crystal; space group; system; lab value; functional; remark; result
2H-SnS2; P-3m1, trigonal; -; -; TASK; doubtful; hole effective mass mh* harmonically averaged over directions 1.670 m₀
C12H9CoO4; C2/c, monoclinic; -; -; r²SCAN+rVV10 shifted to the HSE06 gap; -; "refractive index extrapolated to infinite wavelength 1.83; high-frequency relative permittivity 3.36; refractive index at a wavelength of 589 nm 1.88; long-wavelength Δn 0.123; Δn(589 nm) 0.155; Abbe number Vd 25"
Tl3Y3UTe8; R-3m, rhombohedral; -; -; r²SCAN+rVV10; -; volume magnetization μ0M 0.043 T
Y6CrSi2S14; P1, triclinic; -; -; r2SCAN; without LO-TO splitting; highest Γ-point phonon frequency 565 cm^-1
CsNS2O4F2; P21/c, monoclinic; -; -; r2SCAN; -; theoretical smallest direct band-gap energy Eg,dir 6.61 eV
CsCdCmTe3; Cmcm, orthorhombic; -; -; r²SCAN+rVV10; -; total magnetic moment 0.00 μB per formula unit
Cd2Be2STe3; P3m1, trigonal; -; -; r2SCAN; -; lowest Γ-point phonon frequency excluding acoustic modes (imaginary reported as negative) -48.18 cm^-1
RuSi4P4; P1; at 300 K; -; r2SCAN; -; "percentage ratio of third-order to harmonic forces under classical thermal sampling 13; % of heat-carrying phonon scattering from 4ph processes 2; wave-like tunneling share of κL in percent 0.00"
CaMo2O4; Fd-3m, cubic; -; -; r²SCAN+U; without LO-TO splitting; highest Γ-point phonon frequency 582 cm^-1
Co2Ni5Pt2; C2/m, monoclinic; -; -; r2SCAN; -; "main component Vzz of the EFG tensor at Co -4.71 ×10²¹ V/m²; asymmetry parameter of the electric field gradient at Co 0.21; abs(CQ) for Co 47.8 MHz; position of the highest-frequency peak in the cobalt NQR spectrum 10.2 MHz"
ZrTi2O; Cc, monoclinic; -; ZrTi2O (Cmmm): volume 15.04 Å³/atom (diffraction); r2SCAN; -; atomic volume 15 Å^3/atom
tetragonal CsAuI3 perovskite; I4/mmm; -; volume 41.49 Å³/atom (297 K, diffraction); PBE+D3; -; atomic volume 41 Å^3/atom
PbAc3Ga5O14; P321, trigonal; T/K = 600; -; r2SCAN; -; "percentage ratio of third-order to harmonic forces under classical thermal sampling 23; % of heat-carrying phonon scattering from 4ph processes 26; wave-like tunneling share of κL in percent 62"
Ba3CaSb2O9; C2/c; electrons; -; HSE06 + SOC; -; "Seebeck coefficient α for a doping density of 1e+18/cm³ at 900 K -529 uV/K; Seebeck coefficient α for a doping density of 1e+19/cm³ at 900 K -332 uV/K; Seebeck coefficient α for a doping density of 1e+20/cm³ at 900 K -150 uV/K"
monoclinic Dy2O3; C2/m, monoclinic; conduction-band electrons; -; r²SCAN + SOC; -; "Seebeck coefficient α for a doping density of 1e+18/cm³ at 600 K -606 uV/K; Seebeck coefficient α for a doping density of 1e+19/cm³ at 600 K -408 uV/K; Seebeck coefficient α for a doping density of 1e+20/cm³ at 600 K -221 uV/K; Seebeck coefficient α for a doping density of 1e+21/cm³ at 600 K -88 uV/K"
Cu2CoTi3S8; R-3m, rhombohedral; -; -; r2SCAN; -; "main component Vzz of the EFG tensor at Cu 2.06 ×10²¹ V/m²; asymmetry parameter of the electric field gradient at Cu 0.00; abs(CQ) for Cu 11.0 MHz; position of the highest-frequency peak in the copper NQR spectrum 5.48 MHz; main component Vzz of the EFG tensor at Co 0.55 ×10²¹ V/m²; asymmetry parameter of the electric field gradient at Co 0.00"
Ni2PdPt; Cmmm, orthorhombic; -; -; r2SCAN; -; "volume-normalised absorption cross-section of a small spherical particle in water over 400–700 nm 15 μm²/μm³; volume-normalised absorption cross-section of a small spherical particle in water over 700–1350 nm 3.2 μm²/μm³"
monolayer MoTe2 on 1T-TaSe2; -; -; -; r²SCAN+rVV10; -; "Wad (unrelaxed) 0.352 J m⁻²; interfacial spacing 3.38 angstrom; work function Φ of the contact 4.84 eV"
Mg2MnVO6; P1; -; -; r²SCAN+U shifted to the HSE06 gap; -; "n (λ = 589 nm, E at 28° to a) 2.72; principal refractive index at 589 nm (axis inclined 40° to c) 2.83; n (λ = 589 nm, E at 55° to b) 3.55"
HgSO4; Pmn21, orthorhombic; -; -; r2SCAN; -; "main component Vzz of the EFG tensor at S -1.15 ×10²¹ V/m²; abs(CQ) for S 1.94 MHz; position of the highest-frequency peak in the sulfur NQR spectrum 0.970 MHz"
SrCa3Sn2; Pmc21; -; -; r2SCAN; -; bulk modulus 33 GPa
bixbyite In2O3; -; Zn–Al complex (Zn(In)–Al(In)); -; HSE06; -; "total magnetic moment in charge state 0 1 μB; total magnetic moment in charge state -1 0 μB"
Cs3W2Br9; P63/mmc, hexagonal; -; -; HSEsol; -; "theoretical smallest direct band-gap energy Eg,dir 1.88 eV; density 5.33 g/cc; energy relative to competing phases 38 meV/atom"
L12 CrPt3; Pm-3m, cubic; under biaxial strain of +0.75% in the (110) plane; unstrained CrPt3 (Pm-3m): ordered moment 2.88 μB (for Cr, polarized neutron diffraction); MS2; -; "mean density of states in a window of roughly ±0.2 eV centred on EF 0.991 states/eV per atom; mean carrier speed at the Fermi energy 3.099 10⁵ m/s; spin polarization around the Fermi energy 45.10 %; maximum atom-resolved spin moment 2.800 μB; elastic strain energy 1.083 meV/atom; mean in-plane stress σ∥ (positive = tensile) 2.288 GPa"
Ge4TeSe3; Pmn21, orthorhombic; -; -; r²SCAN + SOC; The undoped crystal's own electrons and holes change the coefficient by 10 μV/K or more up to 10¹⁸ per cm³ at 600 K and up to 10¹⁹ at 900 K, and the second set's often at heavier doping and lower temperature too. Those values hang on the gap, and on giving electrons and holes the same relaxation time. r2SCAN usually makes a gap too narrow. HSE06 gives these bands a gap of 0.81 eV; "undoped a-axis Seebeck coefficient at 300 K 580 uV/K; undoped a-axis Seebeck coefficient at 600 K 244 uV/K; undoped a-axis Seebeck coefficient at 900 K 160 uV/K; Seebeck coefficient along b at zero doping and T = 300 K 844 uV/K; Seebeck coefficient along b at zero doping and T = 600 K 378 uV/K; Seebeck coefficient along b at zero doping and T = 900 K 179 uV/K"
AgSbSe; Pnma, orthorhombic; uniaxial strain ε = +1.6% along [001]; -; SG4; -; theoretical electronic band gap 0.0 eV
zinc-blende InSb; -; -; -; Meep, on r²SCAN+rVV10 with the gap of HSE06; -; "wire grid polarizer contrast ratio at 365 nm 33.1 dB; WGP transmittance at 365 nm 62 %"
Cs3Rb2PuO6; C2/m, monoclinic; -; -; r²SCAN+U; -; volume magnetization μ0M 0.044 T
Sr3Ga2O6; I4/mmm, tetragonal; Li replacing Sr (Li(Sr)), 4e site (0, 0, 0.18); -; DD-RSH-CAM; further charges may be stable; "charge-state transition level (-1/0) referenced to the VBM 1.39 eV; charge-state transition level (-1/0) under the CBM 2.95 eV"
FePdAl2; P4/mmm, tetragonal; -; -; r2SCAN; -; DOS at EF 0.25 per eV per atom
hexagonal antiperovskite Ba3NSb; -; -; -; r²SCAN+SOC; -; theoretical Eg (direct) 1.031 eV
Al2S3; Cc, monoclinic; T/K = 300; -; r2SCAN; -; "κL 9.6 W m-1 K-1; lattice contribution to thermal conductivity in the isotopically pure limit 9.7 W m-1 K-1; polycrystalline lattice thermal conductivity (100 nm grain size) 5.3 W m-1 K-1; lattice component of thermal diffusivity 6.1 mm²/s; isochoric volumetric heat capacity 1.58 MJ/(m³ K); heat-capacity-weighted anharmonic linewidth (% of frequency) 0.84"